DFT (r2SCAN) run on hexagonal Hf₃Zr₃FeGa₂ in P6̄2m finished: partial DOS of Hf 5d states at E_F per eV and Hf atom = 1.15, partial DOS of Zr 4d states at E_F per eV and Zr atom = 0.83, partial DOS of Fe 3d states at E_F per eV and Fe atom = 0.78, partial DOS of Ga 4s states at E_F per eV and Ga atom = 0.019, partial DOS of Ga 4p states at E_F per eV and Ga atom = 0.27
DFT (r2SCAN) run on tetragonal NbP₂S₈ in P4̄n2, calculated at 300 K finished: median phonon group velocity (heat-carrying modes, κ_max direction) = 1.5 km/s, median heat-carrier lifetime in the most thermally conductive direction = 24 ps
r²SCAN+U run on monoclinic GaMoO₃ in C2/c finished: net magnetic moment μ = 0.00 μB/atom
r²SCAN+rVV10 with HSE06 band edges run on Ibam SiS2(100) on Fm-3m HfO2(111) finished: valence band offset (SiS₂ relative to HfO₂) = 0.89 eV, conduction band offset (SiS₂ relative to HfO₂) = -0.66 eV
r²SCAN+SOC run on rhombohedral CoPd₃ in R3̄m finished: magnetocrystalline anisotropy energy per unit volume = 3.00 MJ/m³, magnetic anisotropy field H_K = 12 T, hardness parameter κ = 3.13, upper limit of the energy product = 76 kJ/m³, spin magnetization = 0.62 T [expt.: Co0.25Pd0.75 (alloy, Fm-3m): magnetic anisotropy constant = 0.07 MJ/m³ (perpendicular film anisotropy Ku = MsHk/2, 50 nm sputtered film on MgO seed, nominal composition, approximate); CoPd3 (alloy, Fm-3m): saturation moment per atom = 0.85 μB (magnetic induction)]
r²SCAN+rVV10 with HSE06 band edges run on monoclinic BiSe₂ (bismuth diselenide) in C2/m, Bi vacancy (VBi) (remark: further charges may be stable) finished: (3-/+) transition level above the valence band = 0.65 eV, (3-/+) transition level below the conduction band = 0.38 eV
vdW-DF2 run on scheelite gadolinium lithium fluoride finished: incompressibility = 76 GPa [expt.: bulk modulus = 76 GPa (Birch-Murnaghan fit)]
r²SCAN+rVV10 run on C11H13NO in P21 finished: energy above hull (E_hull) = 121 meV/atom, cohesive energy E_c = 4.88 eV atom⁻¹, crystal density = 1.31 g/cc
r²SCAN+rVV10 with HSE06 band edges run on cubic La₃Cu₃Bi₄ in I4̄3d, Mg substitutional on La (MgLa) finished: (-/0) acceptor level above the valence band = 0.01 eV, (-/0) acceptor level below the conduction band = 0.52 eV
r²SCAN+rVV10 run on orthorhombic LaIrSb₂ in Cmmm, Mössbauer hyperfine parameters of 121Sb finished: δ_IS (Sb, rel. to InSb) = 0.26 mm/s, Sb quadrupole coupling constant = -10.97 mm/s, electric field gradient (EFG) V_zz at antimony nuclei = 25.0 ×10²¹ V/m², EFG asymmetry parameter η at the Sb site = 0.29
mBEEF run on tetragonal YCoSi in P4/nmm finished: net magnetic moment μ = 0.01 μB/atom
DFT (r2SCAN) run on trigonal Ba₃MgFe₂O₉ in P3̄m1 finished: largest atomic spin magnetic moment = 2.468 Bohr magnetons
hybrid DFT (HSE06) run on monoclinic Tl₂CoBr₄ in P2₁/m finished: calculated energy gap = 3.60 eV
hybrid DFT (HSE06) run on trigonal Rb₂LiIrBr₆ in P3̄m1, at the lattice parameters of Cs₂LiIrBr₆ finished: calculated energy gap = 3.10 eV
hybrid DFT (HSE06) run on In3SbSe6 in C2/m finished: smallest HSE06 direct gap between the first and second conduction bands near the band edge (up to 5 eV) = 0.02 eV
r²SCAN+U run on triclinic SrV₂(P₂O₇)₂ in P1̄ finished: incompressibility = 73 GPa
r²SCAN+U+rVV10 run on orthorhombic CoMoTeO₆ in P2₁2₁2, neutral Co vacancy (VCo), Co-rich chemical potentials finished: change in net magnetic moment = 5 Bohr magnetons
r²SCAN+rVV10 run on trigonal CsNaNbBr₆ in P3̄1c finished: energy above hull (E_hull) = 89 meV/atom, cohesive energy E_c = 3.35 eV atom⁻¹, crystal density = 3.47 g/cc
r²SCAN+rVV10 run on monoclinic Ca₂RhSb₂ in C2/m finished: real part of the dielectric constant at a wavelength of 633 nm = 4.6, ε″(633 nm) = 11
DFT (r2SCAN) run on orthorhombic Ba₂Pd₃In₅ in Ibam finished: maximum ρλ over the transport axes = 33.0 ×10⁻¹⁶ Ω m²
r²SCAN+SOC run on Pt5InP in P4/mmm, holes (remark: The undoped crystal's own electrons and holes change the coefficient by 10 μV/K or more up to 10²⁰ per cm³ at 300 K, up to 10²¹ at 600 K and up to 10²¹ at 900 K, and the second set's often at heavier doping and lower temperature too. Those values, of which some even have their sign reversed, hang on the overlap, and on giving electrons and holes the same relaxation time. r2SCAN can close a real gap. HSE06 gives these bands no gap) finished: Seebeck coefficient at room temperature and a carrier concentration of 1e+18 cm⁻³ = 0 μV K⁻¹, Seebeck coefficient at room temperature and a carrier concentration of 1e+19 cm⁻³ = 0 μV K⁻¹, Seebeck coefficient at room temperature and a carrier concentration of 1e+20 cm⁻³ = 0 μV K⁻¹, Seebeck coefficient at room temperature and a carrier concentration of 1e+21 cm⁻³ = 3 μV K⁻¹
r²SCAN+rVV10 run on rhombohedral KErS₂ in R3̄m finished: incompressibility = 52 GPa
r²SCAN+rVV10 run on tetragonal BaPt₂P in I4₁/amd, (116)-oriented surface, half a plane of Pt termination above BaPtP finished: workfunction = 3.66 eV
SCAN run on tetragonal TiWMn in I4mm, +1% (110) biaxial strain finished: electronic DOS in a window of about ±0.2 eV centered on the Fermi energy = 0.412 states/eV per atom, ⟨v_F⟩ = 5.446 10⁵ m/s